Computed values

Within r2SCAN+rVV10, wurtzite indium(III) antimonide (space group #186) is found to have a volume of 34.7 Å³/atom. Measurements on InSb (F-43m) find a volume of 33.85 Å³/atom (diffraction).